DFT results

[r²SCANh] MgBe2H6 (space group P2_1): calculated bandgap = 5.89 eV
[mBJ] ZnPbSn2P3Sb (space group P1), -1% biaxial strain in the (100) plane: calculated bandgap = 0.45 eV
[GW (G₀W₀@r²SCAN)] stannite Cu2HgSiTe4 (space group I-42m), under an applied pressure of 1 GPa: calculated bandgap = 0.68 eV
[r2SCAN] AgAuAl2O4 (space group P-6m2): calculated bandgap = 0.74 eV
[r2SCAN] KReO4 (space group I4_1/a): calculated bandgap = 4.59 eV
[DD-RSH-CAM] MgZn7O8 (space group P3m1): calculated bandgap = 4.42 eV
[HSE06] Cs4USe4 (space group I-42m): calculated bandgap = 2.91 eV
[TPSS] BaCd2P2 (space group P-3m1): calculated bandgap = 0.83 eV [measured: band gap = 1.46 eV (powder, photoluminescence)]